Computed values

compound	space group	case	lab value	theory	remark	result
orthorhombic TiNiSi	Pnma	-	-	r2SCAN	-	magnetic moment 0.00 Bohr magnetons per atom
hexagonal ordered Ba0.5Sr0.5MnO3	P-6m2, no. 187	-	-	r2SCAN+U	-	magnetic moment 0.00 Bohr magnetons per atom
hexagonal VN (vanadium nitride)	P-6m2, no. 187	with the lattice vectors of TaN	VN (Fm-3m): bulk modulus = 267.7 GPa (film, from elastic constants measured by line-focus acoustic microscopy)	PBEsol	-	bulk modulus 98 GPa
wurtzite ZnS	P63mc	-	-	PET-OMat-S (machine-learned potential)	-	lowest Γ-point phonon frequency excluding acoustic modes (imaginary reported as negative) 75.12 cm-1
rock-salt yttrium arsenide	-	-	volume = 24.21 Å³/atom (diffraction)	PET-OMat-S (machine-learned potential)	-	volume 24.8 Å3/atom
tetragonal Cu2AlBSe4	I-4, no. 82	-	-	HSE06	-	calculated Eg^dir 2.65 eV; crystallographic density Dx 5.14 g/cm3; ΔE vs. competing phases 14 meV per atom
monoclinic Ga3Te2Se	Cm, no. 8	2D sheet, 2-layer-thick film	-	MACE-MPA-0+D3(BJ) (machine-learned potential)	-	energy of cleavage 0.33 J/m2
cubic diamond (carbon)	-	-	bulk modulus = 441.8 GPa (diamond, single crystal, ultrasonic measurement)	rev-vdW-DF2	-	bulk modulus 434 GPa
rhombohedral ZrGeC2	R3m, no. 160	-	-	MACE-MPA-0 (machine-learned potential)	without LO-TO splitting	maximum zone-center phonon frequency (no LO-TO splitting) 582 cm-1
half-Heusler MgNiSb	-	-	-	PET-OMAD-S (machine-learned potential)	-	G_VRH 47.51 GPa; Young's modulus E in the Hill approximation 120.8 GPa; elastic constant C11 153.2 GPa; elastic constant C12 55.81 GPa; elastic constant C44 46.74 GPa; Poisson's ratio νH in the Hill approximation 0.272
rhombohedral NaNCO	R3m, no. 160	(11-20) biaxial strain, ε = -2%	-	AM05	-	E(ε) − E(0) 2.789 meV per atom; average in-plane stress (σxx + σyy)/2 (tensile > 0) -1.315 GPa
rock-salt strontium sulfide	-	under uniaxial strain of -1.2% in the [111] direction	-	optB88-vdW	-	conduction-band effective mass 0.45 m0
YFe4N4	I4/m	-	-	r2SCAN	-	formation enthalpy -0.46 eV atom⁻¹
cubic Mg3CoO4	Pm-3m, no. 221	double counting: following, kelvin: 600	-	PBEsol+DMFT at 600 K	-	minimum of the magnetic-ion character at the VBM and at the CBM (DMFT, 0 if gapless or if the gap is set by a wide band) 82 %
monoclinic TiSi17N24	Pm, no. 6	-	-	r2SCAN	-	magnetic moment 0.00 Bohr magnetons per atom
wurtzite aluminum nitride	-	-	band gap = 6.2 eV (wurtzite, 300 K, direct)	GW (G0W0 from PBE)	-	calculated min. direct gap 5.715 eV